Calculated properties

Q: What does DFT-r2SCAN give for Cu2InAlS2TeSe in P1?
A: The calculated smallest direct gap is 0.950 eV.

Q: What does SCAN give for RbLiBr2 in P4/nmm?
A: The calculated smallest direct gap is 4.897 eV.

When unstrained BeTe (F-43m) is measured, the smallest direct gap is 4.1 eV (298 K).
Q: What does B3PW91 give for zinc-blende BeTe (+0.8% equibiaxial strain in (111))?
A: The calculated smallest direct gap is 4.807 eV.

Task: estimate the DFT (LDA) result for the (100) SrTeF6 surface in C2/m (film 8.9 angstroms in thickness).
Answer: calculated smallest direct gap 4.761 eV

Q: What does DFT-HSE06 give for HgZn3S4 in P3m1 (+2% equibiaxial strain in (0001))?
A: The calculated smallest direct gap is 1.913 eV and the hole mass (harmonic mean over directions) is 0.506 m_e.

Q: What does DFT (LDA) give for LiGaSnSe4 in I-4?
A: The calculated smallest direct gap is 1.357 eV.

Measurements on GeSe (Pnma) find a smallest direct gap of 1.15 eV (single crystal, room-temperature absorption).
Q: What does optB86b-vdW give for GeSe in I4/m?
A: The calculated smallest direct gap is 0.994 eV.

Task: estimate the LAK result for Ga3Al2P4As in R3m (at the lattice parameters of In3Al2P4As).
Answer: calculated smallest direct gap 1.368 eV

Q: What does GW (G0W0@PBE) give for InGa3P4 in P-4m2?
A: The calculated smallest direct gap is 1.996 eV.

Task: estimate the DFT-PBEsol result for K2NaNbO4 in I-4.
Answer: calculated smallest direct gap 3.920 eV

Q: What does HSE06+D3(BJ) give for Ga7AlTe8 in P3m1 (at the lattice parameters of Ga7AlSe8)?
A: The calculated smallest direct gap is 2.698 eV.

Q: What does DFT-HSE06 give for GaHBr in Immm?
A: The calculated smallest direct gap is 2.869 eV.

Task: estimate the DFT-HSE06 result for SnSiGe2 in Amm2.
Answer: calculated smallest direct gap 0.612 eV

Experiment gives SnS2 (P-3m1) at ambient pressure a smallest direct gap of 2.88 eV (optical measurement).
Q: What does DD-RSH-CAM give for 4H-SnS2 in P6_3mc (under 6 GPa pressure)?
A: The calculated smallest direct gap is 2.305 eV.

Task: estimate the evGW0@r²SCAN result for RuO4 in C2/c (+2% equibiaxial strain in (001)).
Answer: calculated smallest direct gap 5.371 eV

Task: estimate the DFT-r2SCAN result for KAgHgS2 in C2/m.
Answer: calculated smallest direct gap 0.648 eV

In the lab, TiFe2Si (full Heusler L2_1, Fm-3m) shows a band gap of 0.4 eV (film, 300 K, optical absorption).
Task: estimate the DSH result for TiFe2Si in Fm-3m.
Answer: calculated smallest direct gap 2.616 eV

Q: What does DFT-HSE06 give for Rb2GeClBr5 in I4mm (+2.4% biaxial strain in the (001) plane, other dimensions held)?
A: The calculated smallest direct gap is 2.288 eV.

Q: What does DFT-r2SCAN give for Sr2ScO3Cl in P4/nmm (-3% [110] uniaxial strain)?
A: The calculated smallest direct gap is 4.703 eV.

In experiments on MoO3 (orthorhombic alpha-MoO3, Pnma), the smallest direct gap is 3.2 eV (nanostructure, diffuse reflectance spectroscopy).
Task: estimate the M08-SO result for MoO3-II in P21/m (+3% uniaxial strain along [100], other dimensions held).
Answer: calculated smallest direct gap 7.825 eV

Q: What does HSE12s give for a (11-20) film of KNaGe2As2 (about 8 Å thick, with In for the outermost Na)?
A: The calculated smallest direct gap is 0.940 eV.

Task: estimate the WC result for CdZn3Te4 in P-4m2.
Answer: calculated smallest direct gap 0.822 eV

Task: estimate the HSE06+D3(BJ) result for YHI2 in P63/mmc.
Answer: calculated smallest direct gap 3.861 eV and hole mass (harmonic mean over directions) 1.307 m_e

Task: estimate the rev-vdW-DF2 result for SiF2O3S2 in P3121.
Answer: calculated smallest direct gap 2.198 eV